Calculated properties

According to an estimate of Ce³⁺'s light (PBEsol ΔSCF and a learned potential's force constants, scaled to measurement), K2GdBr5 (Pnma) has a predicted energy of the 5d–4f luminescence of Ce³⁺ of 3.46 eV.